Task: estimate the r²SCAN result for monoclinic As$_3$Cs$_2$Na$_3$SeW [P2$_1$/c].
Answer: shear modulus G 8 GPa and elastic modulus (E) 20 GPa

Task: estimate the r2SCAN+rVV10 result for orthorhombic ordered Mg$_{0.5}$Zn$_{0.5}$Se [Pmn2$_1$].
Answer: shear modulus G 21.5 GPa, elastic modulus (E) 57.4 GPa, ν 0.34, density 4.25 g/cc, inverse volume compressibility 58.2 GPa and universal elastic anisotropy index 0.13

Task: estimate the r2SCAN+rVV10 result for 2H-lanthanum dibromide [P6$_3$/mmc].
Answer: shear modulus G 11.9 GPa, elastic modulus (E) 30.0 GPa, ν 0.26, density 4.93 g/cc, inverse volume compressibility 19.4 GPa and universal elastic anisotropy index 1.2

Task: estimate the r²SCAN result for orthorhombic Co$_5$Sc$_6$ [Immm].
Answer: shear modulus G 49.8 GPa, elastic modulus (E) 126 GPa, ν 0.26, density 5.13 g/cc, inverse volume compressibility 87.8 GPa and universal elastic anisotropy index 0.83

Q: What does r2SCAN+U+rVV10 give for rhombohedral As$_2$Mn$_{23}$O$_{50}$ [R$\bar{3}$]?
A: The shear modulus G is 35 GPa and the elastic modulus (E) is 87 GPa.

Q: What does r2SCAN+rVV10 give for cubic antimony(III) oxide [Fd$\bar{3}$m]?
A: The shear modulus G is 18 GPa and the elastic modulus (E) is 44 GPa.

Q: What does r²SCAN give for tetragonal CuFeIn$_2$Rh$_4$ [P4/mmm]?
A: The shear modulus G is 72.3 GPa, the elastic modulus (E) is 192 GPa, the ν is 0.33, the density is 10.7 g/cc, the inverse volume compressibility is 189 GPa and the universal elastic anisotropy index is 0.75.

Task: estimate the r2SCAN+rVV10 result for orthorhombic CsMnNdS$_3$ [Cmcm].
Answer: shear modulus G 18 GPa and elastic modulus (E) 44 GPa

Q: What does r²SCAN give for tetragonal ordered Mg$_{0.2}$Zn$_{0.8}$Co$_2$Si [P4/mmm]?
A: The shear modulus G is 105 GPa and the elastic modulus (E) is 264 GPa.

Task: estimate the r²SCAN result for marcasite-type iron diselenide [Pnnm].
Answer: shear modulus G 102 GPa, elastic modulus (E) 240 GPa, ν 0.18, density 7.19 g/cc, inverse volume compressibility 125 GPa and universal elastic anisotropy index 0.20
Measurements on it find a density of 7.134 g/cm³ (300 K) and a bulk modulus of 114.1 GPa (marcasite-type orthorhombic, single crystal, 300 K, single-crystal X-ray microdiffraction in diamond anvil cell).

Task: estimate the r²SCAN result for monoclinic As$_3$Mn$_4$ [C2/m].
Answer: shear modulus G 38 GPa and elastic modulus (E) 95 GPa

Task: estimate the r²SCAN result for orthorhombic B$_3$LaMgO$_7$ [Cmme].
Answer: shear modulus G 124 GPa, elastic modulus (E) 308 GPa, ν 0.24, density 4.66 g/cc, inverse volume compressibility 196 GPa and universal elastic anisotropy index 0.16